Computed values

Crystal, Symmetry, System, Functional, Remark, Calculated energy band gap [eV], expt.
monoclinic cobalt uranium sulfide (CoU2S5), "C2/c, #15", -, DFT-HSE06, -, 0.94, -
tetragonal intermetallic FeCo2Ga4, "I4/mmm, #139", -1.2% equibiaxial strain in (001), DFT-r2SCAN, doubtful, 0.00, -
tetragonal Bi4GeSc5, "I4/m, #87", -, r²SCAN+rVV10, -, 0.00, -
Si5C, P2/m, -1.5% biaxial strain in the (001) plane, GFN1-xTB (tight binding), -, 0.00, -
trigonal scandium silver selenide (ScAgSe2), "P-3m1, #164", -, PBE0, -, 2.19, -
tetragonal gallium nitride (GaN), "P4/nmm, #129", -, G0W0 with spin-orbit coupling, -, 2.24, "GaN (hexagonal (C6v)): band gap 3.5 eV (single crystal, direct)"
orthorhombic ordered Mg0.5Zn0.5F2, "Pnc2, #30", -, DFT-HSE06, -, 7.31, -
tetragonal NPuTe, "P4/nmm, #129", "+3% biaxial strain in (001), no Poisson relaxation", DFT-HSE06, -, 0.00, -
YAt2Br, C2/m, -, DFT-HSE06, -, 3.10, -
wurtzite BeTe, -, -, DFT-HSE06, -, 2.92, "BeTe (zinc blende, F-43m): band gap 2.8 eV (300 K, indirect, optical reflection)"
LaPtPb2Si, I4mm, "+2.4% uniaxial strain along [110], other dimensions held", HSE12, -, 0.00, -
tetragonal As2O3, "P-42_1c, #114", -, DFT-HSE06, -, 4.30, As2O3 (phase not stated): band gap 4.0 eV
tetragonal rubidium lithium cadmium telluride (RbLiCdTe2), "I-4m2, #119", at the lattice parameters of RbLiMgTe2, revM11, -, 6.22, -
Li8CdTl3, Cm, -, DFT-r2SCAN, -, 0.00, -
BeAlSnP3, Imm2, -, DD-r²SCANH with spin-orbit coupling, -, 2.00, -
orthorhombic barium scandium oxide (BaSc4O6), "Cmcm, #63", -, DFT-HSE06, -, 0.00, -
cubic F6GeK2, -, -, HSE06@PBE, -, 8.72, -
orthorhombic tin magnesium oxide (Sn3MgO4), "Amm2, #38", shear strain of +4.5% between the [010] and [100] directions, DD-RSH-CAM, -, 1.77, -
tetragonal intermetallic W2Rh2CuAl3, "P4mm, #99", -, HSE12s+SOC, -, 0.00, -
cubic intermetallic Pt2CuLi, "Fm-3m, #225", at the lattice parameters of Pt2CuZn, DFT (LDA), -, 0.00, -
delafossite AlCuO2, "R-3m, #166", -, DD-PBE0, -, 3.53, -
HfIn2Sn, I-4m2, -, DFT-HSE06, -, 0.00, -
CdHg3STe3, Amm2, -0.8% biaxial strain in the (001) plane, r²SCAN+D4, -, 0.00, -
delafossite AgFeO2, "R-3m, #166", -, DFT-HSE06, -, 2.37, "optical gap 1.82 eV (3-layer polytype, powder, diffuse reflectance)"
W2(HPO4)3(PO4), P1, -, DFT-HSE06, -, 1.31, -
orthorhombic intermetallic TiAg6Al, "Pmm2, #25", -, MGGAC, -, 0.00, -
orthorhombic intermetallic MoPd2, "Fmmm, #69", at the lattice parameters of CrPd2, DFT-PBEsol, -, 0.00, -
trigonal intermetallic Fe2Co3, "P3m1, #156", uniaxial strain ∥ [0001]: -1%, BLYP, -, 0.00, -
spinel CuIn5S8, -, -, DFT-r2SCAN, -, 0.38, "CuIn5S8 (alloy, Fd-3m): band gap 1.28 eV (300 K, photoresponse edge of a surface barrier)"
B2 RhAl, Pm-3m, -, GW (G0W0 from PBEsol), -, 0.00, -
monoclinic Cl6IMnRb, "Cm, #8", -, DFT-HSE06, -, 1.25, -
monoclinic AlInS2Se4Si2, "C2, #5", -, HSE06 with spin-orbit coupling, -, 2.02, -